orthorhombic CaZrO3 (Pnma): calculated and measured properties

Volume
- measured: 12.87 Å³/atom (diffraction)
- calculated, HSE06+D3: 12.52 Å³/atom
- calculated, SevenNet-l3i5 (machine-learned potential): 13.32 Å³/atom
- calculated, PBE0: 12.84 Å³/atom
- calculated, HSE06 hybrid DFT: 12.85 Å³/atom
- calculated, DFT (PBE): 13.14 Å³/atom
- calculated, RPBE: 13.49 Å³/atom
- calculated, r2SCAN+U: 12.9 Å³/atom
- calculated, PBE+D3: 12.87 Å³/atom
- calculated, BLYP: 13.48 Å³/atom
- calculated, SCAN: 12.85 Å³/atom
- calculated, r2SCAN meta-GGA: 12.9 Å³/atom
- calculated, PET-OMAD-S (machine-learned potential): 12.7 Å³/atom
- calculated, DFT (PBEsol): 12.72 Å³/atom
- calculated, DFT-LDA: 12.35 Å³/atom

Heat capacity at 300 K
- measured: 99.55 J/(mol K) (heat capacity, 296.1 K)
- measured: 23.88 cal/(mol K) (heat capacity, 298 K)
- measured: 99.2 J/(mol K) (heat capacity, 300 K)
- calculated, r2SCAN, quasi-harmonic to first order, at constant pressure, with the electrons' part, if any: 101.5 J/(K mol CaZrO3)
- calculated, a learned potential, quasi-harmonic to first order, at constant pressure, without any electrons' part, on a structure that the potential relaxed and DFT didn't: 100.5 J/(K mol CaZrO3)
- calculated, r2SCAN meta-GGA: 101.5 J/(K mol CaZrO3)

Density
- measured: 4.621 g/cm³ (perovskite type, X-ray cell volume)
- calculated, r2SCANh: 4.64 g/cm³
- calculated, HSE06 hybrid DFT: 4.635 g/cm³
- calculated, DFT (PBE): 4.53 g/cm³
- calculated, PBE0: 4.64 g/cm³
- calculated, r2SCAN0: 4.68 g/cm³
- calculated, r2SCAN+U: 4.62 g/cm³
- calculated, r2SCAN+rVV10: 4.65 g/cm³
- calculated, r2SCAN meta-GGA: 4.62 g/cm³
- calculated, DFT (PBEsol): 4.68 g/cm³